{"formula": "NaSr2AcS4", "sg": "P2/m, monoclinic", "xc": "HSE06", "calculated least direct gap [eV]": 2.79, "calculated band gap with spin-orbit coupling [eV]": 2.78, "calculated least direct gap with spin-orbit coupling [eV]": 2.78}
{"formula": "KBa2NpS5", "sg": "Immm", "xc": "HSE06", "calculated least direct gap [eV]": 1.49}
{"formula": "NaCeTe2", "sg": "R-3m, rhombohedral", "xc": "HSE06", "calculated least direct gap [eV]": 2.27}
{"formula": "K2ZnSn2Se6", "sg": "P4/ncc, tetragonal", "xc": "vdW-DF3-opt2", "calculated least direct gap [eV]": 1.41}
{"formula": "Y3Fe4GaO12", "sg": "I-42d", "xc": "HSE06", "calculated least direct gap [eV]": 3.66}
{"formula": "K3Ni3GeTa3O17", "sg": "P3m1", "xc": "HSE06", "calculated least direct gap [eV]": 2.11}
{"formula": "SrMg2MoN4", "sg": "Pmn2_1, orthorhombic", "xc": "HSE06", "calculated least direct gap [eV]": 4.17, "calculated band gap with spin-orbit coupling [eV]": 3.96}
{"formula": "GaRhF6", "sg": "P-31m, trigonal", "xc": "r2SCAN", "calculated least direct gap [eV]": 2.71}
{"formula": "CuHgF4", "sg": "I4/mcm, tetragonal", "xc": "HSE06", "calculated least direct gap [eV]": 3.86, "calculated band gap with spin-orbit coupling [eV]": 3.77}
{"formula": "Sr6P3N", "sg": "R-3, rhombohedral", "xc": "HSE06", "calculated least direct gap [eV]": 1.74, "calculated band gap with spin-orbit coupling [eV]": 1.54}
{"formula": "Cs4SnTe4", "sg": "P-43m, cubic", "xc": "HSE06", "calculated least direct gap [eV]": 2.21}
{"formula": "ZrBr2Cl2", "sg": "P2/c, monoclinic", "xc": "HSE06", "calculated least direct gap [eV]": 4.04, "calculated band gap with spin-orbit coupling [eV]": 4.00}
{"formula": "ZrSnO3", "sg": "P2_1/c, monoclinic", "xc": "r2SCAN", "calculated least direct gap [eV]": 2.69}
{"formula": "InGa2CrS6", "sg": "C2/c", "xc": "HSE06", "calculated least direct gap [eV]": 2.08}
{"formula": "rock-salt NaF", "xc": "r²SCAN0", "calculated least direct gap [eV]": 10.05, "lab value": "band gap = 12.0 eV (298 K, approximate value)"}
{"formula": "ordered ZnSe0.8S0.2", "sg": "R3m, rhombohedral", "xc": "HSE06", "calculated least direct gap [eV]": 2.46, "lab value": "ZnSe0.8S0.2 (P63mc): band gap = 2.84 eV (nanostructure, UV-vis absorption edge)"}
{"formula": "Na3LiCuTeO6", "sg": "C2, monoclinic", "xc": "r²SCAN+U", "calculated least direct gap [eV]": 2.20, "calculated band gap with spin-orbit coupling [eV]": 2.12}
{"formula": "LiPdCl4", "sg": "P2_1/c, monoclinic", "xc": "HSE06", "calculated least direct gap [eV]": 2.00}
{"formula": "K4AuI3", "sg": "Cmmm, orthorhombic", "xc": "HSE06", "calculated least direct gap [eV]": 3.69, "calculated band gap with spin-orbit coupling [eV]": 3.63, "calculated least direct gap with spin-orbit coupling [eV]": 3.63}
{"formula": "Na3La2NpSe6", "sg": "C2/m, monoclinic", "xc": "HSE06", "calculated least direct gap [eV]": 2.22}
{"formula": "C14H10ClNO6", "sg": "P-1, triclinic", "xc": "r²SCAN+rVV10", "calculated least direct gap [eV]": 3.41}
{"formula": "CuZn4(TeO3)4Cl2", "sg": "P-1", "xc": "r²SCAN+U", "calculated least direct gap [eV]": 2.25, "calculated band gap with spin-orbit coupling [eV]": 2.15}
{"formula": "C2H10Cl4CuN2", "sg": "P2_1/c, monoclinic", "xc": "HSE06", "calculated least direct gap [eV]": 2.85}
{"formula": "SrSb2Te8Se2", "sg": "C222_1, orthorhombic", "xc": "HSE06", "calculated least direct gap [eV]": 1.10, "calculated band gap with spin-orbit coupling [eV]": 0.68}
{"formula": "CrOCl", "sg": "Pmmn, orthorhombic", "xc": "PBEsol", "calculated least direct gap [eV]": 1.24, "lab value": "band gap = 2.8 eV (bulk)"}
{"formula": "Y2TiO5", "sg": "Pnma, orthorhombic", "xc": "HSE06", "calculated least direct gap [eV]": 3.94}
{"formula": "La2Nb3O8S2", "sg": "Pnnm", "xc": "HSE06", "calculated least direct gap [eV]": 1.53, "calculated band gap with spin-orbit coupling [eV]": 1.53}
{"formula": "CsTb2Ag3Se5", "sg": "Cmcm, orthorhombic", "xc": "HSE06", "remark": "4f levels left out", "calculated least direct gap [eV]": 2.06}
{"formula": "SrTiF6", "sg": "R-3, rhombohedral", "xc": "HSE06", "calculated least direct gap [eV]": 7.30, "calculated band gap with spin-orbit coupling [eV]": 7.24}
{"formula": "Rb2Cu2TiS4", "sg": "P4_2/mcm, tetragonal", "xc": "B3LYP", "calculated least direct gap [eV]": 3.37}
{"formula": "RbLiUSe3", "sg": "P2_1/m, monoclinic", "xc": "HSE06", "calculated least direct gap [eV]": 2.32}
{"formula": "Rb3HgZn2F9", "sg": "P-3m1", "xc": "HSE06", "calculated least direct gap [eV]": 4.59, "calculated band gap with spin-orbit coupling [eV]": 4.18, "calculated least direct gap with spin-orbit coupling [eV]": 4.53}